| compound | symmetry | case | experimental value | theory | result |
|---|---|---|---|---|---|
| tetragonal Rb$_{2}$SnTe$_{5}$ | No. 140 | - | - | DFT-PBE | formation energy -0.54 eV/atom |
| zincblende AlAs | No. 216 | - | shear modulus 42.4 GPa, Young's modulus 116 GPa, C11 119.9 GPa (zincblende), C12 57.5 GPa (zincblende), C44 57 GPa (zincblende, 298 K) | PET-OMAD-S (machine-learned potential) | Voigt–Reuss–Hill shear modulus 36.71 GPa; E$_{VRH}$ 93.23 GPa; elastic stiffness c11 99.95 GPa; elastic stiffness c12 51.20 GPa; elastic stiffness c44 48.32 GPa; maximum zone-centre vibrational frequency of the computational cell 373.7 cm-1 |
| hexagonal HfTi$_{2}$ | No. 191 | - | - | DFT-PBEsol | V/N 18.3 Å³/atom |
| Heusler Pd$_{2}$ScSn | No. 225 | - | volume 17.19 Å³/atom (diffraction) | DFT-r2SCAN | V/N 17.5 Å³/atom |
| RbPb2ClF4 | P4/mmm | - | - | HSEsol | V/N 20.1 Å³/atom |
| YTe | P-6m2 | +2.25% biaxial strain in the (0001) plane | unstrained YTe (Fm-3m): volume 28.30 Å³/atom (diffraction) | SCAN | V/N 30.4 Å³/atom |
| monoclinic B$_{8}$CrMo | No. 10 | - | - | DFT-PBE | V/N 8.0 Å³/atom |
| monoclinic Sr(OH)$_{2}$·2H$_{2}$O | No. 8 | - | - | r²SCAN+rVV10 | V/N 10.1 Å³/atom |
| Be2NiSiS4 | Pmn21 | - | - | DFT-PBE | magnetic moment 0.00 μB/atom |
| cubic BN | No. 216 | uniaxial strain ε = -3% along [110] | - | PBE+D3(BJ) | strain energy 16.18 meV/atom; axial stress under uniaxial loading (tensile positive) -29.84 GPa |
| bcc Mo | - | under 2.5 GPa pressure | Mo (bcc, Im-3m) at ambient pressure: a = 3.147 Å (high-purity compact metal), density 10.22 g/cm³ (293 K) | DFT-PBEsol | lattice parameter a 3.120 Å; density 10.49 g/cm³; mean NN distance 2.702 Å; smallest first-neighbour distance of molybdenum 2.702 Å; longest Mo–neighbour distance in the first coordination sphere 2.702 Å; dilatation ΔV/V -0.868 % |
| L10 MnPt | - | - | ordered moment 4.3 μB (powder, for Mn, 295 K, neutron diffraction) | DFT-PBE | largest atomic magnetic moment 3.68 Bohr magnetons; saturation magnetization 0.00 T; magnitude of the spin polarization at the Fermi level 0.0 %; energy gain of the FM state over the most stable alternative spin configuration -310 meV per magnetic atom |
| RuCoGeSi | P4mm | - | - | DFT-PBEsol | c-axis resistivity–mean free path product 21.84 10⁻¹⁶ Ω m² |
| tetragonal CuH$_{3}$K | No. 139 | - | - | DFT-r2SCAN | magnetic moment 0.00 μB/atom |
| rhombohedral ordered In$_{0.75}$Ga$_{0.25}$As | No. 160 | +1.6% (0001) biaxial strain | unstrained In0.75Ga0.25As (alloy, F-43m): band gap 0.57 eV (13 K, photoluminescence) | DFT-HSE06 | computed E$_{gap}$ 0.25 eV |
| tetragonal ordered Ge$_{0.75}$Si$_{0.25}$ | No. 115 | - | - | PET-OMAD-S (machine-learned potential) | V/N 22.0 Å³/atom |
| trigonal CeLiNi$_{2}$P$_{2}$ | No. 164 | - | - | DFT-r2SCAN | V/N 14.3 Å³/atom |
| orthorhombic HfLaNS$_{2}$ | No. 62 | - | - | DFT-HSE06 | computed E$_{gap}$ 1.56 eV |
| cubic CZn$_{2}$ | No. 225 | - | - | r²SCAN+rVV10 | V/N 11.4 Å³/atom |
| tetragonal NbO$_{7}$Ti$_{2}$W$_{3}$ | No. 99 | - | - | DFT-r2SCAN | formation energy -1.98 eV/atom |
| TaNbS4 | P-6m2 | - | - | r²SCAN+rVV10 | formation energy -1.22 eV/atom |
| triclinic Ba$_{3}$O$_{4}$SiTe | No. 1 | - | - | DFT-PBE | magnetic moment 0.00 μB/atom |
| CsNiO2 | I-42d | - | - | DFT-r2SCAN | density 5.30 g/cm³; energy of cohesion 3.99 eV/atom |
| WMo2Si6 | Immm | (010) surface, 7.8 Å film | - | DFT-PBE | work function φ 4.57 eV |
| hexagonal Ga$_{3}$Y$_{5}$ | No. 193 | - | - | DFT-r2SCAN | magnetic moment 0.11 μB/atom |
| hexagonal AgPt$_{2}$Ti | No. 187 | - | - | DFT-r2SCAN | lowest optical phonon frequency at Γ (imaginary shown as negative) 48.06 cm-1 |
| Cs2BiCuCl6 | P4mm | - | - | HSEsol | computed E$_{gap}$ 1.15 eV |
| hexagonal LaRu$_{2}$ | No. 191 | - | LaRu2 (Fd-3m): volume 19.05 Å³/atom (diffraction) | DFT-PBE | V/N 23.1 Å³/atom |
| tetragonal K$_{2}$O$_{7}$Zn$_{6}$ | No. 136 | - | - | DFT-r2SCAN | computed E$_{gap}$ 1.40 eV |
| rhombohedral Br$_{3}$LiSr | No. 161 | - | - | r²SCAN, for one domain at 0 K | magnitude of d$_{33}$ along [001] 29.5 pC/N |
| L10 NiFe | P4/mmm | at 9 GPa | - | DFT-PBEsol | lowest optical phonon frequency at Γ (imaginary shown as negative) 225.9 cm-1 |
| monoclinic ClCuI | No. 14 | - | - | r²SCAN+rVV10 | magnetic moment 0.00 μB/atom |